First-principles data

orthorhombic ordered Si0.5Ge0.5 (space group #51), -1.5% (001) biaxial strain | LAK | computed VBM–CBM gap 0.76 eV [expt.: Si0.5Ge0.5 (alloy, amorphous): optical gap = 1.43 eV (film, hydrogenated a-Si,Ge:H, about 50 at.% Ge, magnetron sputtered, Tauc plot)]
Mg2TiSiO6 (space group R3) | GW (G0W0 from PBEsol) | computed VBM–CBM gap 5.96 eV
hexagonal BaCO3 (space group #194) | HSE06@PBE | computed VBM–CBM gap 5.84 eV
LaSnPb2 (space group P4/mmm) | PBEsol | computed VBM–CBM gap 0.00 eV
tetragonal AlIn2P2As (space group #119) | mBJ | computed VBM–CBM gap 1.78 eV
CuVO3 (space group C2/c) | PBE | computed VBM–CBM gap 1.26 eV
beta-NaN3 | HSE06@PBE | computed VBM–CBM gap 5.30 eV
Rb2O2H(OH)·H2O (space group Pm) | r2SCAN+rVV10 | computed VBM–CBM gap 3.30 eV
orthorhombic Na2FeSiS4 (space group #23) | r²SCAN | computed VBM–CBM gap 0.67 eV
rhombohedral Ag3SBr (space group #155) | r²SCAN | computed VBM–CBM gap 0.77 eV [expt.: Ag3SBr (cubic anti-perovskite, Pm-3m): band gap = 0.97 eV (film, photothermal deflection spectroscopy)]
monoclinic Sr2VO(AsO4)2 (space group #9) | r2SCAN+U | computed VBM–CBM gap 1.63 eV
AgMoO2(AsO4) (space group Pbca) | HSE06 | computed VBM–CBM gap 2.90 eV